First-principles data

r²SCAN gives KAl2PS6 (I4cm) a shear modulus of 10 GPa and an elastic modulus of 23 GPa.
GLLB-SC predicts that ruarsite (RuAsS) has a computed VBM–CBM gap of 1.4 eV. As measured, it has an optical gap of 1.2 eV (arsenopyrite type, 298 K, approximate, diffuse reflectance).
r²SCAN gives MgSc2O4 (Fd-3m) an average volume per atom of 12 Å³ per atom.
r²SCAN predicts that CsCrCl3 (C2/c) has a maximum local moment m_max of 3.39 μB, a saturation magnetisation μ_0M_s of 0.00 T and a lowest energy among non-FM spin configurations, referenced to FM of -48 meV per magnetic atom. As measured, CsCrCl3 (phase not stated) has an ordered moment of 3.2 μB (for Cr, neutron diffraction).
r²SCAN+rVV10 predicts that Li3NbS4 (P-43m) has a magnetic moment of 0.0 μ_B/atom.
r²SCAN predicts that TaRuCo2 (P4/mmm) has a lowest Γ-point phonon frequency excluding acoustic modes (imaginary reported as negative) of 143.8 cm⁻¹.
r²SCAN+rVV10 predicts that Cs2SnF6 (P-3m1) has an average volume per atom of 19 Å³ per atom.
GGA-PBEsol gives beta-Li3N (P6_3/mmc) a second-order elastic constant C33 of 180.4 GPa, a second-order elastic constant C44 of 43.89 GPa, a ν_VRH of 0.218, a polycrystalline longitudinal sound velocity of 8.783 km/s, a transverse sound velocity v_t of the polycrystalline aggregate of 5.276 km/s and a Debye temperature Θ_D from the average sound velocity of 853.8 K. Measurements on Li3N (alpha, hexagonal, P6/mmm) find a Debye temperature of 670 K (single crystal, calorimetric, heat-pulse relaxation calorimetry).
PET-OMAD-S (machine-learned potential) predicts that AlSb (F-43m) has a G_VRH of 29.35 GPa, a modulus of elasticity (Hill average) of 73.01 GPa, a second-order elastic constant C11 of 74.40 GPa, a second-order elastic constant C12 of 34.00 GPa, a second-order elastic constant C44 of 37.71 GPa and a maximum zone-centre phonon frequency ω_max of the modelled cell of 339.8 cm⁻¹. Experiment gives AlSb (F-43m) a shear modulus of 31.9 GPa, a Young's modulus of 83 GPa (polycrystal, 298 K), a C11 of 87.69 GPa (zinc blende, 300 K), a C12 of 43.41 GPa (zinc blende, 300 K) and a C44 of 41.55 GPa (sphalerite, 300 K, ultrasonic wave propagation).
r²SCAN+D4 gives N2H2O7Br2 (C2) (no spin) an average volume per atom of 17 Å³ per atom.
linear response in PBEsol gives ScIrC (P2_13) an electron-phonon coupling constant of 0.58.
GGA-PBE gives CuS (Pmmn) a formation enthalpy of 0.0 eV atom⁻¹. Measurements on CuS (P63/mmc) find a formation enthalpy of -53.14 kJ/mol (298 K).
HSE06 predicts that Na2HgSnS4 (I-42m) has a computed VBM–CBM gap of 2.3 eV.
GGA-PBEsol gives MgO (Fm-3m) an average volume per atom of 9 Å³ per atom. In experiments on it, the volume is 9.35 Å³/atom (300 K, diffraction).
r²SCAN gives Y3Co4Si11 (P4mm) a formation enthalpy of -0.5 eV atom⁻¹.
r²SCAN predicts that GeSi3 (P3m1) has a m_e* of 0.28 m_e.